Calculated properties

At the HSEsol level, K2CuNbSe4 (Fddd) shows a calculated band gap of 2.53 eV.

At the HSEsol level, KLaO2 (R-3m) shows a calculated band gap of 5.14 eV.

At the r²SCAN level, Ca4Ga5As (Pm) shows a calculated band gap of 0.00 eV.

At the GGA-PBEsol level, SrAg2S2 (P-3m1) shows a calculated band gap of 0.73 eV.

According to HSE, MoIr5 (Cmmm) (under 12 GPa) has a calculated band gap of 0.00 eV.

At the GGA-PBEsol level, Sr2GeO4 (P21/c) shows a calculated band gap of 3.69 eV.

According to MS-PBEl, the (101) surface of Ti3Sb (I4/mcm) (slab thickness = 9.3 Å) has a calculated band gap of 0.00 eV. When bulk Ti3Sb (Pm-3n) is measured, the band gap is 0 eV (a metal, no gap).

At the HSE level, YNbC2 (Pnma) shows a calculated band gap of 0.00 eV.

At the r²SCAN+rVV10 level, Y4CuTeSe2 (P2/m) shows a calculated band gap of 0.00 eV.

At the HSE03 level, FeAu2In (Pmmm) shows a calculated band gap of 0.00 eV.

According to HSE, a slab model of the (010) surface of Ge3O4 (approx. thickness 12 Å, Se instead of the outermost O) has a calculated band gap of 0.00 eV.

According to TM, Ta2Pt2S6TeSe (Cm) has a calculated band gap of 0.00 eV.

At the optB88-vdW level, InSi5 (P4/mmm) (on the lattice of InAl5) shows a calculated band gap of 0.00 eV.

According to HSE, LaYSbP (R3m) has a calculated band gap of 0.00 eV.

According to WC, Ni5Pt3Sn8 (C2/m) has a calculated band gap of 0.00 eV.

At the HSE level, Rb2V3O8 (P4bm) shows a calculated band gap of 3.03 eV.

At the HSE level, cubic perovskite BaTiO3 shows a calculated band gap of 3.26 eV. Experiment gives BaTiO3 (Pm-3m) a band gap of 3.41 eV (thermal gap from high-temperature equilibrium conductivity (above 600 C), conductivity minimum vs PO2).

At the r²SCAN level, AgRhS2 (P3m1) shows a calculated band gap of 0.80 eV.

According to mBJ, Ba3B2Ti3O12 (P-62m) (+1.6% (0001) biaxial strain, out-of-plane dimension fixed) has a calculated band gap of 3.02 eV.

According to HSE, NaBeP (P63/mmc) has a calculated band gap of 2.17 eV.

At the r²SCAN level, Ti4AgZn (P4/mmm) shows a calculated band gap of 0.00 eV.

At the GGA-PBEsol level, Mg6Y6Rh2Ag2ZnAu (P-6) shows a calculated band gap of 0.00 eV.

At the HSE12s level, V5Se2S2 (C2/m) (+3.6% (001) biaxial strain, out-of-plane dimension fixed) shows a calculated band gap of 0.00 eV.

According to r²SCAN, AgSnGe2Te4 (P2/m) has a calculated band gap of 0.00 eV.

At the HSE level, the (101) surface of Cr2B (I4/mcm) (11.4 Å film) shows a calculated band gap of 0.00 eV. In experiments on bulk Cr2B (tetragonal, I4/mcm), the band gap is 0 eV (metallic, no gap).

According to HSE, ZrS2 (R-3m) has a calculated band gap of 1.74 eV. In the lab, ZrS2 (P-3m1) shows a band gap of 1.82 eV.

According to PBE0, B2NP (P-4m2) (under 4 GPa) has a calculated band gap of 2.09 eV.

At the revPBE level, CsGeB3O7 (Pna21) shows a calculated band gap of 4.51 eV. In experiments on CsGeB3O7 (Pna21), the band gap is 5.76 eV.

According to GGA-PBEsol, In3Ga3AlP7 (R3m) has a calculated band gap of 0.81 eV.

At the HSE level, Rb4Ge(P2S6)2 (C2/c) shows a calculated band gap of 3.16 eV. When Rb4Ge(P2S6)2 (monoclinic) is measured, the band gap is 3.0 eV.

According to HSE, MnAmI6 (C2/m) has a calculated band gap of 0.00 eV.

At the HSE level, the (11-20) surface of V4GaGeC2 (P-6m2) (slab thickness = 4.4 Å) shows a calculated band gap of 0.00 eV.